First-principles data

## SrMg2As2 [P-3m1], (0001) surface, ending in Mg over As, from the bulk band edges
HSE06 results
VBM depth below vacuum: 4.1 eV

## trigonal Nb<sub>3</sub>SeI<sub>3</sub>Br<sub>3</sub>Cl [P3m1]
HSE06 results
calculated bandgap energy: 1.5 eV

## tetragonal Na<sub>2</sub>HgO<sub>2</sub>(001)/trigonal GeO<sub>2</sub>(01-11) interface, lattice match 2
r²SCAN+rVV10 results
minimum interfacial distance: 2.35 Å

## PS2 [P-3m1]
r²SCAN+rVV10 results
cell volume per atom: 18 Å3/atom

## ZnHfN2 [Pna21], (001) surface
r2SCAN results
remark: may be polar
E<sub>surf</sub>: 2.0 J/m^2

## AlB2-type MnB<sub>2</sub>, +2.25% shear deformation between [1-100] and [0001]
r2SCAN results
remark: doubtful: the result may have an error that comes from the set-up or the analysis
maximum local spin moment: 2.983 μB
observed: unstrained MnB2 (P6/mmm): ordered moment = 2.6 μB (for Mn, 77 K)

## triclinic C<sub>4</sub>H<sub>12</sub>F<sub>4</sub>O<sub>2</sub>Se<sub>2</sub>Sn<sub>2</sub> [P-1], ε_[100] = -1.2%, uniaxial
r²SCAN+D3(BJ)-ATM results
calculated lowest direct bandgap: 4.203 eV

## tetragonal PdInTaO<sub>6</sub> [P4<sub>2</sub>nm]
r2SCAN results
average on-site harmonic force constant for palladium: 577 N/m
average on-site harmonic force constant for indium: 274 N/m
average on-site harmonic force constant for tantalum: 404 N/m
average on-site harmonic force constant for oxygen: 232 N/m

## orthorhombic Ba<sub>3</sub>Pt<sub>2</sub>Zn<sub>3</sub> [Cmcm]
r2SCAN results
Fermi-level density of states: 0.57 per eV per atom

## tetragonal Cu<sub>2</sub>MoS<sub>4</sub> [P-42m]
r²SCAN+rVV10 and r²SCAN results
average LO phonon energy: 45 meV

## cubic Ni<sub>3</sub>Cu [Pm-3m]
PBEsol results
current-weighted carrier mean free path ℓ (300 K): 51 nm
current polarization (j<sub>maj</sub> − j<sub>min</sub>)/(j<sub>maj</sub> + j<sub>min</sub>): 72 %

## SrCuHg2F8 [P-1]
r²SCAN+U results
Cu magnetic moment: 0.79 μB

## layered perovskite Sr<sub>2</sub>Nb<sub>2</sub>O<sub>7</sub> [Cmc2<sub>1</sub>], ε_[001] = -1.6%, uniaxial
PBEsol results
cell volume per atom: 14 Å3/atom
observed: unstrained Sr2Nb2O7 (Cmc21): volume = 13.58 Å³/atom (diffraction)

## Te<sub>56</sub>Ge<sub>39</sub>P<sub>5</sub> glass
r²SCAN+rVV10 results
remark: a learned potential made the glass
mass per unit volume: 5.395 g/cm³
tensile modulus: 28.321 GPa
mean coordination: 2.867
avg. bond length: 2.666 Å
energy of formation from the elements: 0.063 eV per atom

## triclinic Mn<sub>3</sub>PaO<sub>6</sub> [P1]
HSE06 results
calculated direct band gap: 2.62 eV
calculated E<sub>g</sub> (with SOC): 2.50 eV

## cubic Ce<sub>6</sub>PuCoSn<sub>2</sub> [Fm-3m]
r2SCAN results
mean Bader charge on cerium atoms: 0.89 e
mean Bader charge on plutonium atoms: -0.85 e
mean Bader charge on cobalt atoms: -1.38 e
mean Bader charge on tin atoms: -1.56 e

## Mg4ZnO5 [I4/mmm], at 6 GPa
HSE06 results
calculated bandgap energy: 4.9 eV

## triclinic C<sub>14</sub>H<sub>9</sub>Cl<sub>3</sub>N<sub>2</sub>OS [P-1]
r²SCAN+rVV10 results
electron effective mass m<sub>n</sub>* (density of states): 9.3 m₀
CB effective density of states at 300 K: 7.1e+20 cm⁻³
energy separation to the next conduction band: 0.02 eV
m<sub>h</sub>: 30 m₀
hole DOS effective mass: 14 m₀
effective density of states in the valence band at 300 K: 1.3e+21 cm⁻³

## tetragonal LaRu<sub>4</sub>P<sub>4</sub> [P4/mmm]
r2SCAN results
first-neighbor distance r(P–P): 2.24 Å
distance between the nearest ruthenium and phosphorus atoms: 2.29 Å
distance between the nearest lanthanum and phosphorus atoms: 3.28 Å

## tetragonal Sr<sub>5</sub>Mg<sub>4</sub>Ag [P4/mmm]
r2SCAN results
G: 11.7 GPa
tensile modulus: 29.8 GPa
ν: 0.27
crystal density: 3.03 g/cm³
hydrostatic bulk modulus: 22.0 GPa
universal anisotropy index A^U: 1.1

## M-terbium tantalate, Ti-for-Ta substitution
r²SCAN with HSE06 band edges results
remark: further charges may be stable
zero-phonon energy for electron capture at a centre of charge 0: 4.59 eV
reorganization energy for electron capture by the q = 0 defect: 1.19 eV
average phonon energy ⟨ħω⟩ for electron trapping at a defect of charge 0: 52 meV
lower-bound Huang-Rhys factor for capture of an electron by the defect with charge 0: 22.8
classical barrier for nonradiative electron capture in the 0 charge state: 2.42 eV
vertical emission energy for radiative electron capture by the 0 state: 3.40 eV

## LuCo [I41/amd]
r2SCAN results
transport spin polarization for the optimal current direction: 36 %
maximum altermagnetic splitting ΔE<sub>max</sub>: 0.61 eV
average AM spin splitting: 0.104 eV
energy of the lowest non-altermagnetic order relative to the lowest altermagnetic order: 17.4 meV per magnetic atom

## dioptase (CuSiO<sub>3</sub>·H<sub>2</sub>O)
PBE+D3 results
cell volume per atom: 10 Å3/atom
observed: volume = 9.92 Å³/atom (diffraction)

## monoclinic CdGa<sub>2</sub>TeO<sub>6</sub> [C2/c]
r2SCAN results
distance between the nearest gallium and oxygen atoms: 1.82 Å
distance between the nearest tellurium and oxygen atoms: 1.97 Å
distance between the nearest cadmium and oxygen atoms: 2.20 Å